Computed values

Measurements on SmBi2O4Cl (P4/mmm) find a volume of 16.90 Å³/atom (diffraction). Calculations on SmBi2O4Cl [P4/mmm] with PET-OMat-S (machine-learned potential) yield a volume of 17.7 Å^3/atom.

With r2SCAN meta-GGA, we obtain for K2ScNp3O12 [#166] a volume of 17.8 Å^3/atom.

Calculations on NbSi4C5 [P3m1] with HSE06 hybrid DFT yield a volume of 11.1 Å^3/atom.

With HSE06 hybrid DFT, we obtain for Hg2SnGeAsP3 [P1] a volume of 24.5 Å^3/atom.

With DFT (PBEsol), we obtain for TaWC2 [Imm2] a volume of 10.8 Å^3/atom.

With r2SCAN+rVV10, we obtain for BaNd18Te21 [#189] a volume of 34.5 Å^3/atom.

Calculations on LiAsF6 [R-3] with r2SCAN meta-GGA yield a volume of 11.5 Å^3/atom.

With r2SCAN meta-GGA, we obtain for Pd3Au4Zn [#12] a volume of 16.0 Å^3/atom.

Calculations on K2HoYSe4 [#10] with r2SCAN+rVV10 yield a volume of 28.3 Å^3/atom.

With r2SCAN meta-GGA, we obtain for CrCoAl2 [#123] a volume of 13.0 Å^3/atom.

Calculations on LaZrNi2As2 [P-3m1] with r2SCAN meta-GGA yield a volume of 18.2 Å^3/atom.

As measured, C2H4N6O4 (P-1) has a volume of 10.45 Å³/atom (153 K, diffraction). With r2SCAN+rVV10, we obtain for C2H4N6O4 [#2] a volume of 9.9 Å^3/atom.

Calculations on HfNb3C2N2 [Pmmm] with DFT (PBEsol) yield a volume of 11.0 Å^3/atom.

Calculations on Ti2TaMoCu2 [#99] with PET-OMat-S (machine-learned potential) yield a volume of 15.2 Å^3/atom.

With DFT-LDA, we obtain for BTeF [R3m] a volume of 18.7 Å^3/atom.

With PET-MAD-S 1.6 (machine-learned potential), we obtain for ZnNbF6 [Fm-3m] (-1.5% biaxial strain in the (001) plane) a volume of 15.5 Å^3/atom.

With r2SCAN meta-GGA, we obtain for TaFePd6 [P4/mmm] a volume of 14.8 Å^3/atom.

In the lab, KInP2O7 (P21/c) shows a volume of 14.16 Å³/atom (293 K, diffraction). Calculations on KInP2O7 [#14] with r2SCAN meta-GGA yield a volume of 14.3 Å^3/atom.

Calculations on MgPtIn [#216] with optPBE-vdW yield a volume of 21.8 Å^3/atom.

As measured, RbOs2O6 (Fd-3m) has a volume of 14.34 Å³/atom (2 K, diffraction). Calculations on RbOs2O6 [Fd-3m] with DFT-LDA yield a volume of 14.0 Å^3/atom.

With r2SCAN+U, we obtain for Zn3FeO4 [#38] a volume of 12.0 Å^3/atom.

With r2SCAN+rVV10, we obtain for Sr5Ge2Te2 [#64] a volume of 32.6 Å^3/atom.

With r2SCAN+rVV10, we obtain for Na2AgScCl6 [#146] a volume of 23.6 Å^3/atom.

With r2SCAN+D3(BJ), we obtain for Cs2CaI3Cl [#71] a volume of 45.4 Å^3/atom.

Calculations on InNbO3 [#148] with r2SCAN+rVV10 yield a volume of 16.8 Å^3/atom.

Calculations on HfScIr2 [#131] with CHGNet 0.3.0 (machine-learned potential) yield a volume of 17.4 Å^3/atom.

With r2SCAN meta-GGA, we obtain for RbPd(SO4)2 [#2] a volume of 14.7 Å^3/atom.

As measured, KInS2 (C2/c) has a volume of 27.91 Å³/atom (diffraction). With PET-OMat-S (machine-learned potential), we obtain for KInS2 [#156] a volume of 27.0 Å^3/atom.

Experiment gives MnIr (P4/mmm) a volume of 13.53 Å³/atom (diffraction). With PET-OMAD-S (machine-learned potential), we obtain for MnIr [#51] (remark: not the ground state) a volume of 12.2 Å^3/atom.

Calculations on orthorhombic Ba2LaCu3O7 with r2SCAN meta-GGA yield a volume of 13.8 Å^3/atom.

With rev-vdW-DF2, we obtain for Ba2PdGa [#160] a volume of 37.1 Å^3/atom.

With r2SCAN+U, we obtain for Ba8Pd8O23 [P-1] a volume of 15.4 Å^3/atom.